First-principles data

trigonal Ag2BaS2 (P-3m1) was studied in PBEsol, where its softest optical mode frequency at q = 0 (negative if unstable) equals 54.25 cm-1, its mean coefficient of linear thermal expansion at room temperature equals 19.97 ppm/°C, its in-plane (⊥ c) coefficient of linear thermal expansion at room temperature equals 22.02 ppm/°C, its linear thermal expansion coefficient parallel to the c axis at room temperature equals 15.88 ppm/°C, its Grüneisen constant γ at room temperature equals 2.142 and its Cp (300 K) equals 124.10 J/(mol K).
rhombohedral thallium indium disulfide (TlInS2) (R3m) was studied in r2SCAN, where its softest optical mode frequency at q = 0 (negative if unstable) equals 47.30 cm-1, its mean coefficient of linear thermal expansion at room temperature equals 19.07 ppm/°C, its in-plane (⊥ c) coefficient of linear thermal expansion at room temperature equals 10.98 ppm/°C, its linear thermal expansion coefficient parallel to the c axis at room temperature equals 35.23 ppm/°C, its Grüneisen constant γ at room temperature equals 1.841 and its Cp (300 K) equals 97.68 J/(mol K).
Mg2AgAlS4 (I-42m) was studied in PBEsol, where its softest optical mode frequency at q = 0 (negative if unstable) equals 59.61 cm-1, its mean coefficient of linear thermal expansion at room temperature equals 3.982 ppm/°C, its Grüneisen constant γ at room temperature equals 0.461, its Cp (300 K) equals 175.52 J/(mol K) and its standard entropy at 298.15 K equals 229.68 J/(mol K).
Within PET-OMAD-S (machine-learned potential), tetragonal hafnium silicon selenide (HfSiSe) (P4/nmm) is found to have a softest optical mode frequency at q = 0 (negative if unstable) of 91.24 cm-1, a mean coefficient of linear thermal expansion at room temperature of 9.578 ppm/°C, a Grüneisen constant γ at room temperature of 1.506, a Cp (300 K) of 69.57 J/(mol K) and a standard entropy at 298.15 K of 89.22 J/(mol K).
Experiment gives Au0.5Ag0.5 (alloy, Fm-3m) a linear thermal expansion coefficient of 16.4 10⁻⁶/K (273 to 373 K, weighing in water at several temperatures). orthorhombic AgAu (Pmmn) was studied in PET-OMAD-S (machine-learned potential), where its softest optical mode frequency at q = 0 (negative if unstable) equals 57.97 cm-1, its mean coefficient of linear thermal expansion at room temperature equals 14.20 ppm/°C, its Grüneisen constant γ at room temperature equals 2.450, its Cp (300 K) equals 50.30 J/(mol K) and its standard entropy at 298.15 K equals 88.70 J/(mol K).
When PbBr2 (Pnma) is measured, the heat capacity is 80.1 J/(mol K) (298.15 K, evaluated compilation) and the standard entropy is 161.5 J/(mol K) (298.15 K, evaluated compilation). cotunnite-type lead bromide (PbBr2) (Pnma) was studied in PBEsol, where its softest optical mode frequency at q = 0 (negative if unstable) equals 16.20 cm-1, its mean coefficient of linear thermal expansion at room temperature equals 27.17 ppm/°C, its Grüneisen constant γ at room temperature equals 1.329, its Cp (300 K) equals 76.17 J/(mol K) and its standard entropy at 298.15 K equals 156.66 J/(mol K).
monoclinic CdCuGaS3 (Cm) was studied in PBEsol, where its softest optical mode frequency at q = 0 (negative if unstable) equals 57.09 cm-1, its mean coefficient of linear thermal expansion at room temperature equals 6.445 ppm/°C, its Grüneisen constant γ at room temperature equals 0.791, its Cp (300 K) equals 136.80 J/(mol K) and its standard entropy at 298.15 K equals 194.22 J/(mol K).
Within PET-OMAD-S (machine-learned potential), Sr2Pb (Fm-3m) is found to have a softest optical mode frequency at q = 0 (negative if unstable) of 85.27 cm-1, a mean coefficient of linear thermal expansion at room temperature of 19.24 ppm/°C, a Grüneisen constant γ at room temperature of 1.243, a Cp (300 K) of 75.60 J/(mol K) and a standard entropy at 298.15 K of 160.56 J/(mol K).